Ag2CoSnS4 [I-42m], +1.6% biaxial strain in the (100) plane / PBEsol+DMFT / computed band-gap energy: 0.87 eV
AgO8V3 [C2/m] / HSE06 / computed band-gap energy: 1.24 eV
GaLaPo2 [R-3m] / HSE06 / computed band-gap energy: 0.72 eV
ordered Ga0.25Al0.75N [P-43m], (001) plane strained biaxially by -0.75% / evGW0@r²SCAN / computed band-gap energy: 5.06 eV; vs experiment: Ga0.25Al0.75N (alloy, wurtzite, P63mc): band gap 5.25 eV (film, 300 K, deep-UV photoluminescence)